First-principles data

r²SCAN run on Al2(HPO3)3·4H2O (P21, No. 4) finished: E above hull = 2 meV atom⁻¹, cohesive energy (E_coh) = 4.50 eV/atom, density = 2.14 g cm⁻³
r2SCAN with HSE06 band edges run on MgCdSi2P4 (I-4), Li on Cd's site, in the growth that favours it most (remark: further charges may be stable) finished: ΔH_f (E_F = E_VBM + E_g/2) = 0.44 eV
r2SCAN+SOC run on ZnVO3F (P21/m, No. 11), valence-band holes finished: maximum PF/τ at 300 K = 33 ×10¹⁰ W/(m K² s), maximum PF/τ at 600 K = 44 ×10¹⁰ W/(m K² s), maximum PF/τ at 900 K = 45 ×10¹⁰ W/(m K² s)
r2SCAN+rVV10 run on Ca3Te2S (P-3m1, No. 164), T = 300 K finished: median mean free path of heat carriers = 32 nm, κ-weighted median phonon speed = 2.1 km/s, median lifetime of heat-carrying phonons = 15 ps
r2SCAN+rVV10 with HSE06 band edges run on chalcopyrite copper indium ditelluride, magnesium substitutional on copper (Mg_Cu) (remark: further charges may be stable) finished: (+/0) level relative to the valence band maximum = 1.01 eV, (+/0) level's depth below the conduction band minimum = 0.01 eV
r2SCAN+rVV10 with HSE06 band edges run on cubic BAs (110) with a cubic KZnF3 (110) overlayer finished: valence-band edge of KZnF3 above that of BAs = -4.72 eV, conduction-band edge of KZnF3 above that of BAs = -0.100 eV
r²SCAN run on CaAgAuSi2 (I-4m2, No. 119) finished: ε_2^inter(0.5 eV) = 22, ε_2^inter(0.75 eV) = 18, ε_2^inter(1 eV) = 21, ε_2^inter(1.25 eV) = 12, ε_2^inter(1.5 eV) = 11, ε_2^inter(2 eV) = 6.8
r2SCAN+rVV10 run on Mn5PtAs2 (P4/nmm, No. 129) finished: total magnetic moment per atom = 0.09 μB per atom
optB88-vdW run on In5Cu (P-3m1) finished: formation energy from the elements = 0.05 eV/atom
r²SCAN run on Pt5SnSb (P4/mmm, No. 123) finished: cell volume per atom = 17.6 Å3/atom
r2SCAN+U+rVV10 run on TlFe2I8 (C2/m, No. 12) finished: calculated energy band gap = 0.31 eV
r²SCAN run on Mg2Pd5Si (Pbam, No. 55) finished: calculated energy band gap = 0.00 eV
TM run on CoNiIr4 (P4/mmm, No. 123) finished: density of electronic states g(E) within roughly 0.2 eV on either side of the Fermi level = 1.159 states/eV per atom, spin polarisation in the vicinity of the Fermi level = -3.44 %, max. atomic spin moment m_s = 1.375 μ_B
r²SCAN run on CaFe2SiP (I4mm, No. 107) finished: cell volume per atom = 15.4 Å3/atom
r²SCAN run on chalcopyrite AgAlSe2 (I-42d), -1% uniaxial strain along [100] finished: calculated energy band gap = 1.79 eV; vs observed: unstrained AgAlSe2 (chalcopyrite, I-42d): band gap 2.55 eV
r²SCAN run on Ag2Au3Al (Cmmm, No. 65) finished: real dielectric function ε_1(633 nm) = -15, imaginary permittivity ε″ at 633 nm = 8.4
r2SCAN+SOC run on CdTh2N2Se2 (P42/nmc, No. 137) finished: spin splitting ΔE_VB = 0.00 meV, coefficient α of the SOC-induced valence-band spin splitting = 0.00 eV Å, CB spin splitting = 0.00 meV, SOC-induced spin-splitting parameter α (conduction band) = 0.00 eV Å
r2SCAN+rVV10 run on D022 niobium trialuminide (I4/mmm, No. 139), cobalt substitutional on aluminum (Co_Al) (site 2 of 2), sublattice concentration 1/27 finished: density of electronic states g(E) within roughly 0.4 eV on either side of the Fermi level = 0.260 states/eV per atom, spin polarisation in the vicinity of the Fermi level = -8.23 %, max. atomic spin moment m_s = 1.762 μ_B
HSE run on Ca(NH3BH3)2(BH4)2 (Aea2, No. 41) finished: calculated E_g (direct) = 7.11 eV, calculated band gap with SOC = 7.08 eV
r²SCAN run on Ni3PtAl4 (P4/mmm, No. 123) finished: ρλ along the worst axis = 10.2 ×10⁻¹⁶ Ω m²
r2SCAN+rVV10 run on SrCaCuSb2 (Cmc21, No. 36) finished: EFG tensor eigenvalue V_zz for Sr = 4.25 ×10²¹ V/m², quadrupole asymmetry parameter for strontium = 0.36, magnitude of e²qQ/h at the Sr site = 31.3 MHz, highest nuclear quadrupole resonance frequency of strontium = 5.17 MHz, EFG tensor eigenvalue V_zz for Ca = -0.85 ×10²¹ V/m², quadrupole asymmetry parameter for calcium = 0.77
r2SCAN+rVV10 run on Li8PbHg4Sn3Te16 (Pm) finished: density = 5.51 g cm⁻³, energy above the convex hull of competing phases = 39 meV atom⁻¹, cohesive energy (E_coh) = 2.70 eV/atom
r²SCAN run on HfTaRe (Imma) finished: G = 96 GPa, E-modulus = 251 GPa
r2SCAN+U run on Cu3Nb2O8 (P-1, No. 2) finished: EFG tensor eigenvalue V_zz for Nb = 5.98 ×10²¹ V/m², quadrupole asymmetry parameter for niobium = 0.88, magnitude of e²qQ/h at the Nb site = 46.3 MHz, highest nuclear quadrupole resonance frequency of niobium = 7.21 MHz
r²SCAN run on cupromolybdite (Cu3Mo2O9) finished: stiffness matrix element C44 = 31.7 GPa, stiffness matrix element C55 = 19.1 GPa, stiffness matrix element C66 = 30.7 GPa
GGA-PBEsol run on Zr2Ta2SiGe (Imma, No. 74), (001) plane strained biaxially by +2% finished: wavenumber of the lowest-lying optical phonon at the Brillouin zone centre (negative if imaginary) = 60.23 1/cm
r2SCAN with HSE06 band edges run on BiTa7O19 (P-6c2, No. 188), nitrogen substitutional on oxygen (N_O), 12l site at (0.1, 0.38, 0.06), under the defect's most favorable growth conditions (remark: further charges may be stable) finished: E_form at the VBM (q = +2) = -0.04 eV, E_form at the VBM (q = +1) = 2.16 eV, E_form at the VBM (q = 0) = 3.39 eV, E_form at the VBM (q = -1) = 4.83 eV
r2SCAN+rVV10 run on C12H15ClN2OS (P-1, No. 2) finished: ⟨V_Bader⟩(C) = 9.3 Å³, ⟨V_Bader⟩(H) = 6.3 Å³, ⟨V_Bader⟩(O) = 16.0 Å³, ⟨V_Bader⟩(N) = 12.8 Å³, ⟨V_Bader⟩(S) = 27.8 Å³, ⟨V_Bader⟩(Cl) = 33.2 Å³
r2SCAN+rVV10 run on Sr2ZnInN (P21/m, No. 11) finished: absorptive part ε_2 of the interband dielectric function averaged from 800 to 2500 nm = 15
r²SCAN run on Zr2Zn2Al (I4/mmm, No. 139) finished: density = 6.37 g cm⁻³, energy above the convex hull of competing phases = 92 meV atom⁻¹, cohesive energy (E_coh) = 3.93 eV/atom, density of states at the Fermi level = 0.51 per eV per atom
r²SCAN run on SrCeN2 (R-3m, No. 166), T = 300 K finished: κ_L ∥ a (within one 100 nm grain) = 5.3 W/m-K, b-axis lattice thermal conductivity of a single 100 nm grain = 5.3 W/m-K, κ_L ∥ c (within one 100 nm grain) = 3.6 W/m-K
r2SCANh run on pyrite-type manganese diselenide finished: cell volume per atom = 22.2 Å3/atom; vs observed: volume 22.02 Å³/atom (diffraction)